Computed values

Within r²SCAN, monoclinic BePb3S4 [C2/m] (remark: without LO-TO splitting) is found to have a highest-frequency Γ mode without LO–TO splitting of 951 cm-1.
Within r2SCAN+rVV10, a V2AlC(0001)/SrTa2O6(100) stack is found to have a closest atomic contact across the interface of 1.92 angstrom and an interface dipole of 1.31 eV.
Cd5SSe4 [R3m] was studied in Stillinger-Weber (force field), where its bulk modulus equals 55 GPa.
Within r2SCAN+rVV10, a Na(111)/LiNbO2(0001) stack (remark: this method failed a lab check: work of separation) is found to have a work of separation (WoS) of 0.783 J m⁻².
Within r²SCAN, rhombohedral Al7Hf6 [R-3m] is found to have a shear modulus μ of 97 GPa and a Young modulus of 232 GPa.
monoclinic CuInSSe [Cc] was studied in r²SCAN, where its magnetic moment equals 0.00 μ_B/atom.
trigonal BaF6Mn2 [P-31m] (spin-parallel state) was studied in PBEsol+U, where its magnetic moment equals 1.11 μ_B/atom.
Measurements on CHf2In (211 MAX phase, P63/mmc) find a band gap of 0 eV (a metal, no gap). Within r²SCAN, rhombohedral CHf2In [R3m] is found to have a computed SOC-corrected band gap of 0.00 eV.
tetragonal Al2CuMn [P4/mmm] was studied in r²SCAN, where its shear modulus μ equals 66 GPa.
Experimentally, PbS (Fm-3m) has a volume of 26.06 Å³/atom (250 K, diffraction). galena (PbS) [Fm-3m] was studied in r2SCAN+rVV10, where its V/N equals 26.2 Å^3/atom.
Within r²SCAN, monoclinic AsF8K2 [C2/m] is found to have a saturation magnetisation μ_0M_s of 0.062 T.
Within r2SCAN+rVV10 and r2SCAN, monoclinic Se2SrTe [Pm] is found to have a mean longitudinal optical phonon energy of 17 meV.
CsSeS [P-1] was studied in r2SCAN + spin-orbit coupling, where its magnitude of the valence-band spin splitting equals 0.00 meV, its linear spin-splitting coefficient for holes equals 0.00 eV Å, its conduction-band spin splitting Δc equals 0.00 meV and its coefficient α of the linear-in-k spin splitting in the conduction band equals 0.00 eV Å.
the (11-20) hexagonal PdSrTe surface [P-6m2] (slab thickness = 9.2 Å) was studied in HSE, where its computed Eg equals 1.23 eV.
Within r2SCAN+D3(BJ), tetragonal BrCa2H2I [P4mm] is found to have a static relative permittivity of 8.1.
Within r²SCAN, orthorhombic Cr2Nb4Si5 [Ibam] is found to have a nearest-neighbour bond length d(Cr–Si) of 2.47 angstrom, a shortest Si–Si distance of 2.48 angstrom and a nearest-neighbour bond length d(Nb–Si) of 2.51 angstrom.
monoclinic Ni9O10 [C2/m] was studied in r2SCAN+U, where its ρ_calc equals 6.40 g/cm3, its formation energy with respect to competing phases equals 45 meV per atom and its Fermi-level density of states equals 0.14 per eV per atom.
AgNb3O8 [Cm] was studied in r²SCAN, where its me* equals 1.20 mₑ.
Within r²SCAN, monoclinic BiCuMo6O24Sc2 [P21] (remark: the magnetic order is undecided) is found to have a magnetic moment of 0.06 μ_B/atom.
the PbI2 monolayer/Cu(110) interface was studied in r2SCAN+rVV10 with HSE06 band edges (remark: this method failed a lab check: a barrier's change between two contacts, against spectra), where its p-SBH equals 2.79 eV.
Within r2SCAN shifted to the HSE06 gap, NaCuGa2Se4 [I-4] is found to have a RI (long-wavelength limit) of 2.53, an ε∞ of 6.41, a refractive index n (λ = 589 nm) of 2.89, an optical anisotropy Δn in the long-wavelength limit of 0.056, a Δn at 589 nm of 0.162 and a lowest photon energy with direct absorption coefficient α_dir ≥ 1 μm⁻¹ of 1.93 eV.
Ag2PoSe3 [C2/c] was studied in r2SCAN+rVV10, where its imaginary part of the interband dielectric function at 0.5 eV equals 28, its imaginary part of the interband dielectric function at 0.75 eV equals 41, its imaginary part of the interband dielectric function at 1 eV equals 46, its imaginary part of the interband dielectric function at 1.25 eV equals 41, its imaginary part of the interband dielectric function at 1.5 eV equals 36 and its imaginary part of the interband dielectric function at 2 eV equals 32.
Within r²SCAN, hexagonal Au6LaSr2 [P6/mmm] is found to have a C11 of 121 GPa, a C12 of 100 GPa, a C13 of 39.6 GPa, a C33 of 67.7 GPa and a C44 of 21.4 GPa.
orthorhombic MnNpS5Sn2 [Cmc21] was studied in r2SCAN+rVV10, where its electric field gradient Vzz at Mn equals -3.30 ×10²¹ V/m², its EFG asymmetry parameter η at the Mn site equals 0.89, its unsigned quadrupole coupling constant (QCC) of Mn equals 26.3 MHz and its maximum manganese nuclear quadrupole resonance (NQR) frequency equals 7.09 MHz.